Q: What does r2SCAN give for Mn3Fe6Ga3Ge2 [P-6m2]?
A: The mean atomic volume is 13.9 Å³/atom.

Task: estimate the PET-MAD-S 1.6 (machine-learned potential) result for HfTi2CN2 [P3m1].
Answer: mean atomic volume 10.5 Å³/atom

Q: What does r2SCAN give for SrDyTlPb [P4mm]?
A: The mean atomic volume is 30.0 Å³/atom.

Q: What does r²SCAN+rVV10 give for Ba2PbO3 [Cm]?
A: The mean atomic volume is 20.1 Å³/atom.

Measurements on unstrained AlAs (F-43m) find a volume of 22.67 Å³/atom (diffraction).
Q: What does GFN1-xTB (tight binding) give for zinc-blende AlAs [F-43m] (-1% biaxial strain in the (111) plane)?
A: The mean atomic volume is 21.4 Å³/atom.

Experiment gives SrTeO3 (C2) a volume of 17.89 Å³/atom (295 K, diffraction).
Q: What does r2SCAN give for SrTeO3 [R3c]?
A: The mean atomic volume is 17.7 Å³/atom.

Task: estimate the PBE+D3 result for Hg2AsI [Pmma].
Answer: mean atomic volume 33.2 Å³/atom

Task: estimate the r2SCAN result for Zr3Mn3BAs2 [P-62m].
Answer: mean atomic volume 15.7 Å³/atom

Task: estimate the r²SCAN+rVV10 result for CaBi2Br2 [P-3m1].
Answer: mean atomic volume 35.9 Å³/atom

Q: What does r2SCAN give for Pd3Sb [Cmcm]?
A: The mean atomic volume is 16.4 Å³/atom.

Q: What does r2SCAN give for pyrite-type ZnSe2?
A: The mean atomic volume is 20.9 Å³/atom.

Measurements on CaMg2As2 (P-3m1) find a volume of 23.26 Å³/atom (diffraction).
Q: What does PBE give for CaMg2As2 [P-3m1]?
A: The mean atomic volume is 23.7 Å³/atom.

Task: estimate the r2SCAN result for Li2BeCl4 [I-42m].
Answer: mean atomic volume 21.7 Å³/atom

Task: estimate the PBEsol result for Sc3AlN4 [I4/mmm] (-1% biaxial strain in the (001) plane).
Answer: mean atomic volume 10.4 Å³/atom

Q: What does r2SCAN give for Bi2Fe2Mo2O13 [P312]?
A: The mean atomic volume is 15.6 Å³/atom.

Task: estimate the PBE result for MnCuSb [P4/nmm].
Answer: mean atomic volume 16.2 Å³/atom

Task: estimate the r2SCAN result for Ba3SrSn3Si [C2/m].
Answer: mean atomic volume 36.6 Å³/atom

Q: What does r2SCAN give for Li3MoO4 [P-1]?
A: The mean atomic volume is 9.0 Å³/atom.

Task: estimate the PBE result for Li7Sn [R-3m].
Answer: mean atomic volume 18.6 Å³/atom

Q: What does PET-MAD-S 1.6 (machine-learned potential) give for AlWCN [P3m1]?
A: The mean atomic volume is 11.7 Å³/atom.

In experiments on InS (Pnnm), the volume is 23.29 Å³/atom (diffraction).
Q: What does PBE give for InS [C2/c]?
A: The mean atomic volume is 28.2 Å³/atom.

When HfN (Fm-3m) is measured, the volume is 11.53 Å³/atom (diffraction).
Q: What does LDA give for rock-salt HfN [Fm-3m]?
A: The mean atomic volume is 11.1 Å³/atom.

Q: What does r²SCAN+D4 give for Ho(NO3)3 [P21/c]?
A: The mean atomic volume is 12.2 Å³/atom.

Task: estimate the r2SCAN result for BaPdH2 [P4/mmm].
Answer: mean atomic volume 15.9 Å³/atom

Measurements on unstrained KTaO3 (Pm-3m) find a volume of 12.69 Å³/atom (298 K, diffraction).
Task: estimate the PET-OMAD-S+D3(BJ) (machine-learned potential) result for cubic KTaO3 (+2% (001) biaxial strain).
Answer: mean atomic volume 12.9 Å³/atom

In the lab, AgBr (Fm-3m) shows a volume of 24.07 Å³/atom (diffraction).
Task: estimate the vdW-DF-cx result for AgBr [P-3m1].
Answer: mean atomic volume 26.9 Å³/atom

Task: estimate the r²SCAN+rVV10 result for RbY2SbSe5 [Pm].
Answer: mean atomic volume 30.4 Å³/atom

As measured, Ba2ZnN2 (I4/mmm) has a volume of 22.51 Å³/atom (diffraction).
Q: What does PBE+D4 give for Ba2ZnN2 [I4/mmm]?
A: The mean atomic volume is 22.2 Å³/atom.

Experimentally, unstrained KLiTe (P4/nmm) has a volume of 30.12 Å³/atom (diffraction).
Q: What does vdW-DF-cx give for KLiTe [P4/nmm] (-1% strain applied along the [001] axis)?
A: The mean atomic volume is 29.6 Å³/atom.

Experimentally, AgCl (Fm-3m) has a volume of 21.33 Å³/atom (diffraction).
Task: estimate the r²SCAN+rVV10 result for rock-salt AgCl [Fm-3m].
Answer: mean atomic volume 20.8 Å³/atom

Task: estimate the r2SCAN result for Li12Zn3Al3Sn2 [R3m] (spin polarization neglected).
Answer: mean atomic volume 15.8 Å³/atom

In experiments on unstrained BP (F-43m), the volume is 11.68 Å³/atom (diffraction).
Task: estimate the GFN1-xTB (tight binding) result for cubic BP (+3% (001) biaxial strain).
Answer: mean atomic volume 12.5 Å³/atom